DFT results

According to GGA-PBE, Mo3Ag (Pm-3m) (remark: without LO-TO splitting) has a top zone-centre optical mode of 228 cm^-1.
At the r²SCAN level, AgRhIr2 (P3m1) shows a lowest ω_opt(Γ) (< 0 if imaginary) of 64.01 cm^-1.
At the r²SCAN level, NiB (P63/mmc) shows a volume of 8 Å^3/atom. In the lab, NiB (Cmcm) shows a volume of 8.02 Å³/atom (diffraction).
According to GGA-PBEsol, ZnCu (P2_13) (wavelength: 633, thickness: 10) has an average C_abs/V of a small sphere in water (λ = 400–700 nm) of 15.0 μm² per μm³, an average C_abs/V of a small sphere in water (λ = 700–1350 nm) of 3.0 μm² per μm³ and an average interband ε2 from 800 to 2500 nm of 24.4.
At the PET-OMAD-S (machine-learned potential) level, Heusler SnPd2Lu shows a bulk modulus of 120 GPa.
According to r2SCAN+rVV10, GaCuI2 (I4/mcm) has a theoretical density of 5.76 g/cc, a formation energy with respect to competing phases of 213 meV per atom and a cohesive energy per atom of 2.70 eV atom⁻¹.
According to r²SCAN, TiAg2BaSe4 (P2) has a formation energy from the elements of -1.1 eV atom⁻¹.
According to HSE, Ti2AlRb2BO8 (P3) has a calculated minimum direct band gap of 6.03 eV.
According to PET-OMat-S (machine-learned potential), CoGa3 (P4/mmm) (remark: without LO-TO splitting) has a top zone-centre optical mode of 213 cm^-1.
At the LDA level, PtLi3 (Fm-3m) shows a density of electronic states g(E) within roughly 0.2 eV on either side of the Fermi level of 0.289 states/eV per atom and an average electron speed at the Fermi level of 6.860 10⁵ m/s.
According to PBEsol+DMFT at 600 K with a fixed double counting, PdMnAs (P-62m) (double counting: fixed, kelvin: 600) has a minimum of the magnetic-ion character at the VBM and at the CBM (DMFT, 0 if gapless or if the gap is set by a wide band) of 0.0 % and a DMFT average long-lived local moment per Mn atom of 3.7 μB.
At the r²SCAN level, sodium thiocyanate (NaSCN) (Pnma) (remark: without LO-TO splitting) shows a top zone-centre optical mode of 2112 cm^-1.